Calculated properties

orthorhombic Mg-Rh-Ir compound Mg6RhIr in Pmm2, No. 25 by r²SCAN → absorption cross section per unit volume of a small sphere in water from 400 to 700 nm 19 μm²/μm³, absorption cross section per unit volume of a small sphere in water from 700 to 1350 nm 5.4 μm²/μm³
hexagonal Nd3Ga3Ge2O10S3 in P-62c, No. 190 by revPBE → heat of formation -1.98 eV per atom
DyFeO3 orthoferrite by r2SCAN+U, with HSE06's ε∞ → static dielectric constant 23.5 [expt.: static permittivity = 24.2 (along b, 2 K, LCR meter at 27 kHz)]
orthorhombic Rh-In-Ga compound Rh3In2Ga in Cmmm, No. 65 by r²SCAN → zz component of the Ga electric-field-gradient tensor in its principal axis system -1.16 ×10²¹ V/m², asymmetry parameter η of the Ga EFG tensor 0.15, Ga quadrupolar coupling constant CQ (absolute value) 4.79 MHz, highest Ga NQR frequency 2.40 MHz
hexagonal TiMo3N4 (titanium molybdenum nitride) in P6_3/mmc, No. 194 by MVS → electronic density of states near the Fermi level (within about 0.4 eV) 0.448 states/eV per atom
C1b MnNiSb, at the r²SCAN equilibrium geometry by HISS → theoretical electronic band gap 0.00 eV [expt.: band gap = 0 eV (C1_b half-Heusler, metallic, no gap)]
orthorhombic La3Cu2Te7 (lanthanum copper telluride) in Ama2, No. 40 by r2SCAN+rVV10 → g(EF) 0.073 per eV per atom
triclinic C7H8BrCuNO in P-1, No. 2 by r2SCAN+rVV10 → heat of formation -0.17 eV per atom